Computed values

MgIn (space group Pmma), nonmagnetic calculation | r2SCAN | crystallographic density Dx 5.06 g/cm³ | atomisation energy per atom 2.17 eV per atom | density of states at the Fermi level 0.32 per eV per atom
PbHgO3 (space group R-3c) | r2SCAN | ΔEf -0.71 eV per atom
TlPd2Te3 (space group P-3m1) | r2SCAN | calculated electronic band gap 0.00 eV
ZnFe3O4 (space group P4_2/mmc) | r2SCAN+U | E_hull (compound itself excluded from the hull) 64 meV/atom
MgMn5As4 (space group P-4m2) | r2SCAN (remark: the magnetic order is undecided) | largest atom-resolved magnetic moment 4.25 Bohr magnetons | magnetization 0.00 T | energy by which FM order is favored over the best competing order -418 meV per magnetic atom
Ca2Mn3O8 (space group C2/m) | r2SCAN+U+rVV10 | mean atomic volume 11.4 Å^3/atom [observed: volume = 11.53 Å³/atom (diffraction)]
MgRh4Ir4 (space group I4/mmm), wavelength: 633, thickness: 10 | PBEsol | b* value 1 | CIELAB chroma C*ab 1 | solar absorptance of a flat surface 24 % | visible light transmission (VLT) at 10 nm film thickness 12 % | width of the photon-energy interval showing hyperbolic behaviour 0.00 eV | reflectivity difference ΔR between polarisations at λ = 633 nm 3 points
Tl2BrCl (space group Amm2) | r2SCAN+rVV10 | mean atomic volume 31.1 Å^3/atom
BaSrTiSnO6 (space group P4mm), 1:1 superlattice | PBEsol+U (remark: doubtful) | hole conductivity effective mass (directional harmonic mean) 1.108 m_e
GaSnAsS (space group R3m) | PBE | ΔEf -0.31 eV per atom
CeNi4B (space group P6/mmm) | r2SCAN | largest atom-resolved magnetic moment 0.36 Bohr magnetons | magnetization 0.00 T | magnitude of the spin polarization at the Fermi level 0.0 % | energy by which FM order is favored over the best competing order -2 meV per magnetic atom
Hg4Te3Se (space group P-43m) | Stillinger-Weber (force field) | GH 15.23 GPa | VRH Young's modulus 41.01 GPa | maximum zone-centre vibrational frequency of the computational cell 198.0 cm-1 | mixing enthalpy with respect to F-43m HgTe and F-43m HgSe 5.745 meV/atom | Poisson's ratio (Hill) 0.346 | polycrystalline P-wave velocity 2.820 km/s